Computed values

Compound; Space group; Case; Method; Remark; Result; lab value
MnUB4; Pbam, #55; -; r2SCAN; -; "energy above hull 11 meV/atom; cohesive energy 6.13 eV/atom; states at Fermi level 0.32 per eV per atom; unenhanced Sommerfeld coefficient 4.56 mJ/(mol K²); density 9.61 g/cm³; formation energy with spin-orbit coupling -0.576 eV/atom"; -
ZnZrMg2; Pmma, #51; -; r2SCAN; -; "energy above hull 71 meV/atom; cohesive energy 2.74 eV/atom; states at Fermi level 0.40 per eV per atom; unenhanced Sommerfeld coefficient 3.80 mJ/(mol K²); density 4.28 g/cm³"; -
SnNi2Zr2; Cmmm, #65; -0.75% isotropic strain within the (010) plane; PBEsol+DMFT; -; electronic heat capacity coefficient γ 7.525 mJ/(mol K²); -
NbBSe; R-3m, #166; -; PBEsol+DMFT; -; electronic heat capacity coefficient γ 1.764 mJ/(mol K²); -
ZnC; P63/mmc, #194; -; r2SCAN+rVV10; -; "energy above hull 90 meV/atom; cohesive energy 4.61 eV/atom; states at Fermi level 0.14 per eV per atom; unenhanced Sommerfeld coefficient 0.64 mJ/(mol K²); density 4.89 g/cm³"; -
Y6C3Se2; C2/m; -; r2SCAN; -; "energy above hull 0.0 meV/atom; cohesive energy 5.92 eV/atom; states at Fermi level 0.34 per eV per atom; unenhanced Sommerfeld coefficient 8.9 mJ/(mol K²); density 5.12 g/cm³"; -
Ti4N3; Cmmm; temperature: 300; PET-OMAD, anharmonic (SCPH), at 300 K, on a structure that the potential relaxed and DFT didn't; -; "volume at 300 K by SCPH in a learned potential 10.59 Å³ per atom; vibrational entropy at 300 K by SCPH in a learned potential 105.0 J/(mol K)"; -
amorphous boron-carbon-nitrogen-hydrogen (18 at.% B, 60 at.% C, 17 at.% N and 5 at.% H, mass density 2.467 g cm⁻³); -; -; r2SCAN+rVV10; a learned potential made the glass; "vibrational entropy at 300 K 0.690 k_B per atom; zero-point energy 164 meV/atom"; -
amorphous Ga0.17Sb0.15Te0.62Se0.06; -; -; r2SCAN+rVV10; a learned potential made the glass; "vibrational entropy at 300 K 5.70 k_B per atom; zero-point energy 19.6 meV/atom"; -
VInF4; C2/c, #15; -; r2SCAN+U; -; "vibrational entropy (50 K) 24.0 J/(mol K); vibrational entropy (100 K) 61.8 J/(mol K); vibrational entropy (200 K) 126.6 J/(mol K); vibrational entropy (298 K) 175.2 J/(mol K); vibrational entropy (600 K) 271.2 J/(mol K); vibrational entropy (1000 K) 346.2 J/(mol K)"; -
Al4CuIr2Ru; P4mm, #99; -; PBEsol+DMFT; -; electronic heat capacity coefficient γ 4.320 mJ/(mol K²); -
Ni9LaSi4; I4/mcm, #140; -; r2SCAN; -; "energy above hull 2 meV/atom; cohesive energy 5.18 eV/atom; states at Fermi level 0.68 per eV per atom; unenhanced Sommerfeld coefficient 22.3 mJ/(mol K²); density 7.50 g/cm³"; Sommerfeld coefficient = 33 mJ/(mol K²) (at low temperatures, from the specific heat)
TaCu3TeS3; R3m, #160; -; r2SCAN; -; "isochoric heat capacity (50 K) 60.0 J/(mol K); isochoric heat capacity (100 K) 119.2 J/(mol K); isochoric heat capacity (200 K) 168.0 J/(mol K); isochoric heat capacity (298 K) 183.2 J/(mol K); isochoric heat capacity (600 K) 195.2 J/(mol K); isochoric heat capacity (1000 K) 197.6 J/(mol K)"; -
LaGeS3; P21/c, #14; -; r2SCAN; -; "isochoric heat capacity (50 K) 35.0 J/(mol K); isochoric heat capacity (100 K) 71.0 J/(mol K); isochoric heat capacity (200 K) 103.0 J/(mol K); isochoric heat capacity (298 K) 113.5 J/(mol K); isochoric heat capacity (600 K) 121.5 J/(mol K); isochoric heat capacity (1000 K) 123.5 J/(mol K)"; -
PtSrSb; P-6m2, #187; -; r2SCAN+rVV10; -; "specific heat at 300 K 0.186 J/(g K); electrons part of heat capacity 0.9 J/(mol K)"; -
MoTiTe3F; P3m1, #156; -; r2SCAN+rVV10; -; "isochoric heat capacity (50 K) 47.4 J/(mol K); isochoric heat capacity (100 K) 96.0 J/(mol K); isochoric heat capacity (200 K) 130.8 J/(mol K); isochoric heat capacity (298 K) 140.4 J/(mol K); isochoric heat capacity (600 K) 147.0 J/(mol K); isochoric heat capacity (1000 K) 148.8 J/(mol K)"; -